Calculated properties

When wurtzite CdTe [P63mc] is calculated with DFT-PBEsol, the volume per atom is 34 A^3/atom. In experiments on CdTe (F-43m), the volume is 34.01 Å³/atom (diffraction). We ran optB86b-vdW on orthorhombic NdTe<sub>2</sub>Se [Cmcm] and found that its volume per atom is 29 A^3/atom. In the lab, it shows a volume of 28.31 Å³/atom (diffraction). We ran PET-OMat-S (machine-learned potential) on trigonal VMoC [P3m1] and found that its volume per atom is 12 A^3/atom. When zinc-blende GaSb [F-43m] is calculated with PBE+D3, the volume per atom is 29 A^3/atom. We ran PET-OMAD-S (machine-learned potential) on orthorhombic Ru<sub>2</sub>LaSi<sub>2</sub> [Fmmm] and found that its volume per atom is 17 A^3/atom. We ran DFT-PBE on monoclinic InSbO<sub>4</sub> [P2<sub>1</sub>/c] and found that its volume per atom is 13 A^3/atom. We ran DFT-PBE on hexagonal Be<sub>2</sub>Ru [P-62m] and found that its volume per atom is 11 A^3/atom. We ran DFT-PBE on rock-salt TiC [Fm-3m] (at 12 gigapascals) and found that its volume per atom is 10 A^3/atom. In experiments on TiC (Fm-3m) at ambient pressure, the volume is 10.13 Å³/atom (diffraction). When tetragonal GeAs<sub>4</sub>S<sub>4</sub> [I4<sub>1</sub>/a] is calculated with r2SCAN+rVV10, the volume per atom is 24 A^3/atom. We ran r2SCANh on tetragonal PbSO<sub>4</sub> [I-42m] and found that its volume per atom is 15 A^3/atom. We ran r2SCAN+rVV10 on hexagonal MoNi<sub>6</sub>Si<sub>6</sub> [P6/mmm] and found that its volume per atom is 12 A^3/atom. When zinc-blende AlP [F-43m] (+1.6% uniaxial strain along [001]) is calculated with GFN1-xTB (tight binding), the volume per atom is 22 A^3/atom. When SrCdGeO4 [I-4] is calculated with DFT-HSE06, the volume per atom is 16 A^3/atom. When Ba2AcBiO6 [I4/m] is calculated with DFT-HSE06, the volume per atom is 18 A^3/atom. We ran DFT-r2SCAN on hexagonal NbCrN<sub>2</sub> [P6<sub>3</sub>/mmc] and found that its volume per atom is 10 A^3/atom. When BaScO2I [Cmcm] is calculated with DFT-PBEsol, the volume per atom is 23 A^3/atom. We ran DFT-r2SCAN on monoclinic Zn<sub>5</sub>MgO<sub>6</sub> [Cm] and found that its volume per atom is 12 A^3/atom. When omeiite (OsAs<sub>2</sub>) is calculated with DFT-PBE, the volume per atom is 17 A^3/atom. Experiment gives it a volume of 16.82 Å³/atom (diffraction). We ran DFT-PBE on Zr4Zn3Ga11 [Pmmm] and found that its volume per atom is 18 A^3/atom. When hexagonal IrCrP [P-62m] is calculated with DFT-PBE, the volume per atom is 14 A^3/atom. We ran DFT-PBEsol on monoclinic NiTi<sub>2</sub>P<sub>2</sub> [P2<sub>1</sub>/m] and found that its volume per atom is 14 A^3/atom. We ran DFT (LDA) on TiSiC2 [P-4m2] and found that its volume per atom is 11 A^3/atom. We ran r2SCAN+rVV10 on Cs3VO(CO3)(O2)2 [Cm] and found that its volume per atom is 18 A^3/atom. Measurements on it find a volume of 18.91 Å³/atom (296 K, diffraction). We ran DFT-r2SCAN on LaRhGe3 [I4mm] and found that its volume per atom is 20 A^3/atom. When orthorhombic Ti<sub>2</sub>LiN<sub>3</sub> [Cmcm] is calculated with r2SCAN+rVV10, the volume per atom is 11 A^3/atom. When AlN is calculated with r2SCAN+D3(BJ), the volume per atom is 10 A^3/atom. In experiments on AlN (P63mc), the volume is 10.43 Å³/atom (diffraction). When UTiPN [P4/nmm] is calculated with r2SCAN+rVV10, the volume per atom is 16 A^3/atom. We ran PBEsol+D3 on hexagonal SnKP [P6<sub>3</sub>/mmc] and found that its volume per atom is 30 A^3/atom. We ran DFT-r2SCAN on cubic AlFe<sub>2</sub>Te<sub>4</sub> [Fd-3m] and found that its volume per atom is 27 A^3/atom. We ran DFT-r2SCAN on rhombohedral Be<sub>3</sub>Ti [R-3m] and found that its volume per atom is 10 A^3/atom. We ran MS2 on A15 SnTa<sub>3</sub> and found that its volume per atom is 18 A^3/atom. Measurements on SnTa3 (Pm-3n) find a volume of 18.36 Å³/atom (diffraction). When VWCO [R3m] is calculated with PET-MAD-S 1.6 (machine-learned potential), the volume per atom is 10 A^3/atom.